Simulation summary

Q: What does r2SCAN meta-GGA give for hexagonal TmPtP in No. 187 (remark: 4f levels left out)?
A: The E$_{hull}$ is 0.0 meV atom⁻¹, the electronic density of states at the Fermi level N(E$_F$) is 0.33 per eV per atom, the unrenormalized Sommerfeld coefficient γ$_0$ is 2.37 mJ/(mol K²), the ρ$_{calc}$ is 11.93 g/cc and the formation energy with SOC is -1.481 eV per atom.

Task: estimate the r2SCAN meta-GGA result for monoclinic Ti$_2$Ni$_2$Cu$_3$ in No. 12.
Answer: E$_{hull}$ 35 meV atom⁻¹, cohesive energy of the solid 4.57 eV per atom, electronic density of states at the Fermi level N(E$_F$) 0.44 per eV per atom, unrenormalized Sommerfeld coefficient γ$_0$ 7.35 mJ/(mol K²) and ρ$_{calc}$ 7.73 g/cc

Q: What does r2SCAN meta-GGA give for tetragonal Fe$_4$Pt$_5$Ag in No. 123?
A: The E$_{hull}$ is 11 meV atom⁻¹, the cohesive energy of the solid is 5.28 eV per atom, the electronic density of states at the Fermi level N(E$_F$) is 0.63 per eV per atom, the unrenormalized Sommerfeld coefficient γ$_0$ is 14.8 mJ/(mol K²), the ρ$_{calc}$ is 15.09 g/cc and the formation energy with SOC is -0.269 eV per atom.

Q: What does r2SCAN meta-GGA give for cubic BaMg$_{13}$ in No. 226?
A: The E$_{hull}$ is 0.0 meV atom⁻¹, the cohesive energy of the solid is 1.78 eV per atom, the electronic density of states at the Fermi level N(E$_F$) is 0.29 per eV per atom, the unrenormalized Sommerfeld coefficient γ$_0$ is 9.5 mJ/(mol K²) and the ρ$_{calc}$ is 2.06 g/cc.

When CeNiSi2 (Cmcm) is measured, the Sommerfeld coefficient is 56.8 mJ/(mol K²) (roughly, after subtracting the heat capacity of LaNiSi₂, from the specific heat, on a single crystal) and the density is 6.12 g/cm³ (CeNiSi2 type, X-ray density, X-ray diffraction).
Task: estimate the r2SCAN meta-GGA result for CeNiSi2 in Cmcm.
Answer: E$_{hull}$ 0.0 meV atom⁻¹, cohesive energy of the solid 5.34 eV per atom, electronic density of states at the Fermi level N(E$_F$) 0.94 per eV per atom, unrenormalized Sommerfeld coefficient γ$_0$ 8.88 mJ/(mol K²) and ρ$_{calc}$ 6.25 g/cc

Task: estimate the r2SCAN meta-GGA result for tetragonal YPd$_2$Al$_2$ in No. 129.
Answer: E$_{hull}$ 33 meV atom⁻¹, cohesive energy of the solid 4.80 eV per atom, electronic density of states at the Fermi level N(E$_F$) 0.65 per eV per atom, unrenormalized Sommerfeld coefficient γ$_0$ 7.70 mJ/(mol K²) and ρ$_{calc}$ 6.43 g/cc

Q: What does r2SCAN meta-GGA give for MgPd9Cu2 in P4/mmm?
A: The E$_{hull}$ is 21 meV atom⁻¹, the cohesive energy of the solid is 4.06 eV per atom, the electronic density of states at the Fermi level N(E$_F$) is 1.00 per eV per atom, the unrenormalized Sommerfeld coefficient γ$_0$ is 28.2 mJ/(mol K²) and the ρ$_{calc}$ is 10.61 g/cc.

Task: estimate the r2SCAN meta-GGA result for VFeB in Pmma.
Answer: E$_{hull}$ 115 meV atom⁻¹, cohesive energy of the solid 5.67 eV per atom, electronic density of states at the Fermi level N(E$_F$) 0.55 per eV per atom, unrenormalized Sommerfeld coefficient γ$_0$ 3.90 mJ/(mol K²) and ρ$_{calc}$ 6.86 g/cc

Task: estimate the r2SCAN meta-GGA result for monoclinic TaMoC in No. 12.
Answer: E$_{hull}$ 54 meV atom⁻¹, cohesive energy of the solid 7.48 eV per atom, electronic density of states at the Fermi level N(E$_F$) 0.37 per eV per atom, unrenormalized Sommerfeld coefficient γ$_0$ 2.58 mJ/(mol K²), ρ$_{calc}$ 12.16 g/cc and formation energy with SOC -0.416 eV per atom

Q: What does r2SCAN meta-GGA give for orthorhombic YZrNi$_2$ in No. 38?
A: The E$_{hull}$ is 53 meV atom⁻¹, the cohesive energy of the solid is 5.14 eV per atom, the electronic density of states at the Fermi level N(E$_F$) is 0.74 per eV per atom, the unrenormalized Sommerfeld coefficient γ$_0$ is 6.96 mJ/(mol K²) and the ρ$_{calc}$ is 6.82 g/cc.

Q: What does r2SCAN meta-GGA give for Sc8In2Ga in Immm?
A: The E$_{hull}$ is 104 meV atom⁻¹, the cohesive energy of the solid is 3.95 eV per atom, the electronic density of states at the Fermi level N(E$_F$) is 0.76 per eV per atom, the unrenormalized Sommerfeld coefficient γ$_0$ is 19.7 mJ/(mol K²) and the ρ$_{calc}$ is 4.31 g/cc.

Q: What does r2SCAN meta-GGA give for tetragonal LaPd$_2$Al$_2$ in No. 139?
A: The E$_{hull}$ is 58 meV atom⁻¹, the cohesive energy of the solid is 4.69 eV per atom, the electronic density of states at the Fermi level N(E$_F$) is 0.69 per eV per atom, the unrenormalized Sommerfeld coefficient γ$_0$ is 8.10 mJ/(mol K²) and the ρ$_{calc}$ is 6.73 g/cc.

Q: What does r2SCAN meta-GGA give for orthorhombic SrAg$_2$In$_5$ in No. 71?
A: The E$_{hull}$ is 21 meV atom⁻¹, the cohesive energy of the solid is 2.71 eV per atom, the electronic density of states at the Fermi level N(E$_F$) is 0.31 per eV per atom, the unrenormalized Sommerfeld coefficient γ$_0$ is 5.92 mJ/(mol K²) and the ρ$_{calc}$ is 7.24 g/cc.

Task: estimate the r2SCAN meta-GGA result for hexagonal Ti$_4$ZnC$_2$As in No. 187.
Answer: E$_{hull}$ 104 meV atom⁻¹, cohesive energy of the solid 5.59 eV per atom, electronic density of states at the Fermi level N(E$_F$) 0.71 per eV per atom, unrenormalized Sommerfeld coefficient γ$_0$ 13.44 mJ/(mol K²) and ρ$_{calc}$ 5.47 g/cc

Task: estimate the r2SCAN meta-GGA result for W6Fe7 in R-3m.
Answer: E$_{hull}$ 129 meV atom⁻¹, cohesive energy of the solid 6.06 eV per atom, electronic density of states at the Fermi level N(E$_F$) 0.90 per eV per atom, unrenormalized Sommerfeld coefficient γ$_0$ 27.6 mJ/(mol K²), ρ$_{calc}$ 14.41 g/cc and formation energy with SOC 0.133 eV per atom

Task: estimate the r2SCAN meta-GGA result for monoclinic VRh$_4$Pt$_2$ in No. 12.
Answer: E$_{hull}$ 39 meV atom⁻¹, cohesive energy of the solid 5.68 eV per atom, electronic density of states at the Fermi level N(E$_F$) 0.89 per eV per atom, unrenormalized Sommerfeld coefficient γ$_0$ 14.77 mJ/(mol K²), ρ$_{calc}$ 14.44 g/cc and formation energy with SOC -0.281 eV per atom

Task: estimate the r2SCAN meta-GGA result for orthorhombic Sr$_{10}$Al$_4$Si$_6$O in No. 71.
Answer: E$_{hull}$ 11 meV atom⁻¹, cohesive energy of the solid 3.73 eV per atom, electronic density of states at the Fermi level N(E$_F$) 0.16 per eV per atom, unrenormalized Sommerfeld coefficient γ$_0$ 8.0 mJ/(mol K²) and ρ$_{calc}$ 3.26 g/cc

Task: estimate the r2SCAN meta-GGA result for PuAm4O10 in I4/mmm.
Answer: E$_{hull}$ 1 meV atom⁻¹, cohesive energy of the solid 5.91 eV per atom, electronic density of states at the Fermi level N(E$_F$) 0.62 per eV per atom, unrenormalized Sommerfeld coefficient γ$_0$ 21.9 mJ/(mol K²), ρ$_{calc}$ 11.72 g/cc and formation energy with SOC -3.293 eV per atom

Q: What does r2SCAN meta-GGA give for monoclinic Ti$_4$Fe$_2$In$_5$ in No. 10?
A: The E$_{hull}$ is 26 meV atom⁻¹, the cohesive energy of the solid is 3.86 eV per atom, the electronic density of states at the Fermi level N(E$_F$) is 0.51 per eV per atom, the unrenormalized Sommerfeld coefficient γ$_0$ is 13.3 mJ/(mol K²) and the ρ$_{calc}$ is 7.25 g/cc.

Task: estimate the r2SCAN meta-GGA result for K4(O2)3 in Cc.
Answer: E$_{hull}$ 0.0 meV atom⁻¹, cohesive energy of the solid 3.09 eV per atom, electronic density of states at the Fermi level N(E$_F$) 0.43 per eV per atom, unrenormalized Sommerfeld coefficient γ$_0$ 10.0 mJ/(mol K²) and ρ$_{calc}$ 2.50 g/cc

Task: estimate the r2SCAN meta-GGA result for orthorhombic Y$_2$CoGe$_4$ in No. 38.
Answer: E$_{hull}$ 12 meV atom⁻¹, cohesive energy of the solid 4.72 eV per atom, electronic density of states at the Fermi level N(E$_F$) 0.44 per eV per atom, unrenormalized Sommerfeld coefficient γ$_0$ 7.28 mJ/(mol K²) and ρ$_{calc}$ 6.53 g/cc

Q: What does r2SCAN meta-GGA give for BaSr5Au4 in C2/m?
A: The E$_{hull}$ is 81 meV atom⁻¹, the cohesive energy of the solid is 3.08 eV per atom, the electronic density of states at the Fermi level N(E$_F$) is 0.71 per eV per atom, the unrenormalized Sommerfeld coefficient γ$_0$ is 16.7 mJ/(mol K²), the ρ$_{calc}$ is 6.60 g/cc and the formation energy with SOC is -0.609 eV per atom.

Task: estimate the r2SCAN meta-GGA result for tetragonal PdZnIn in No. 139.
Answer: E$_{hull}$ 70 meV atom⁻¹, cohesive energy of the solid 3.06 eV per atom, electronic density of states at the Fermi level N(E$_F$) 0.34 per eV per atom, unrenormalized Sommerfeld coefficient γ$_0$ 2.40 mJ/(mol K²) and ρ$_{calc}$ 9.05 g/cc

Task: estimate the r2SCAN meta-GGA result for tetragonal Sr$_2$ZnIn$_8$ in No. 123.
Answer: E$_{hull}$ 92 meV atom⁻¹, cohesive energy of the solid 2.49 eV per atom, electronic density of states at the Fermi level N(E$_F$) 0.45 per eV per atom, unrenormalized Sommerfeld coefficient γ$_0$ 11.8 mJ/(mol K²) and ρ$_{calc}$ 6.50 g/cc